DFT results

Hole carriers in PbV₂O₆ (lead metavanadate) in C2/m was studied in HSE06+SOC, where its (PF/τ)_max (300 K) equals 9.5 ×10¹⁰ W/(m K² s), its (PF/τ)_max (600 K) equals 17 ×10¹⁰ W/(m K² s) and its (PF/τ)_max (900 K) equals 22 ×10¹⁰ W/(m K² s).
Within MS-PBEl, Te(Fe) in rhombohedral bismuth ferrite (1 in 8) is found to have a total spin moment ms of the cell of 4.002 Bohr magnetons and a highest spin magnetic moment among all atomic sites of 3.928 Bohr magnetons.
F-43m GaN(110) on R-3 CaPtF6(12-32) was studied in r2SCAN+rVV10 with HSE06 band edges, where its Ev(film) - Ev(substrate) equals 2.62 eV and its Ec(film) - Ec(substrate) equals 0.975 eV.
CuAlSSe in I2₁2₁2₁ was studied in HSE06, where its length of lattice vector a equals 5.470 Å, its length of lattice vector b equals 5.500 Å, its lattice parameter c equals 10.76 Å, its mass density equals 4.135 g/cm3, its average nearest-neighbour interatomic distance equals 2.320 Å and its mean bond length at the Al site for 4-fold coordination equals 2.332 Å.
Within r²SCAN, CrAu14Al in Amm2 is found to have a Fermi-level DOS projected onto Cr 3d orbitals (per eV per Cr atom) of 0.43, a Fermi-level DOS projected onto Au 5d orbitals (per eV per Au atom) of 0.086 and a Fermi-level DOS projected onto Al 3p orbitals (per eV per Al atom) of 0.39.
N on Te's site in Al2TeSe2 in I41md was studied in r2SCAN+rVV10 with HSE06 band edges, where its zero-phonon line (ZPL) for electron capture at q = 0 equals 2.23 eV, its Franck–Condon relaxation energy on electron trapping by the 0 charge state equals 0.49 eV, its average phonon energy ⟨ħω⟩ for electron trapping at a defect of charge 0 equals 52 meV, its lower bound on the Huang–Rhys factor S for electron capture in charge state 0 equals 9.4, its classical barrier for nonradiative electron capture in the 0 charge state equals 1.56 eV and its luminescence band maximum for radiative capture of an electron by the defect with charge 0 equals 1.74 eV.
Within SevenNet-l3i5 (machine-learned potential), Ca₂CdO₃ in C2/c is found to have an average volume per atom of 14.0 Å3/atom.
NaNbVI6 in P42/m was studied in r²SCAN, where its mass density equals 4.73 g/cm3, its ΔE vs. competing phases equals 86 meV atom⁻¹ and its crystal binding energy relative to isolated atoms equals 3.01 eV/atom.
CaLa₃Mg₅ in P6̄m2 was studied in r²SCAN, where its mass density equals 3.54 g/cm3, its ΔE vs. competing phases equals 38 meV atom⁻¹, its crystal binding energy relative to isolated atoms equals 2.59 eV/atom and its total density of states (TDOS) at EF equals 0.88 per eV per atom.
Y₂NiRuO₆ in P2₁/c was studied in r2SCAN+U, where its mean Y on-site force constant equals 203 N/m, its mean Ni on-site force constant equals 204 N/m, its mean Ru on-site force constant equals 508 N/m and its mean O on-site force constant equals 189 N/m.
VPd5 in Cmmm was studied in r²SCAN, where its E_f equals -0.23 eV/atom.
CaCd₃O₄ in Pm3̄m was studied in GGA-PBEsol, where its min. optical phonon freq. at Γ (imag. as negative) equals 96.83 cm^-1.
Within r²SCAN, Sc₂AuSi₃ in Fmmm is found to have a n(Sc 3d) per atom summed over filled states of 2.0, a centroid of the occupied Sc 3d PDOS (EF = 0) of -2.28 eV, a n(Au 5d) per atom summed over filled states of 9.5, a centroid of the occupied Au 5d PDOS (EF = 0) of -6.48 eV, a n(Si 3p) per atom summed over filled states of 3.2 and a centroid of the occupied Si 3p PDOS (EF = 0) of -4.38 eV.
Within r²SCAN, Y2VIr3 in R-3m is found to have an E_f of -0.88 eV/atom.
Ba₂SbSnP in P2₁/m was studied in N12-SX, where its calculated electronic band gap equals 0.40 eV.
As measured, YFeO3 (Pnma) has a volume of 11.19 Å³/atom (diffraction). Within r²SCAN, YFeO₃ (yttrium orthoferrite) in R3̄c is found to have an average volume per atom of 11.2 Å3/atom.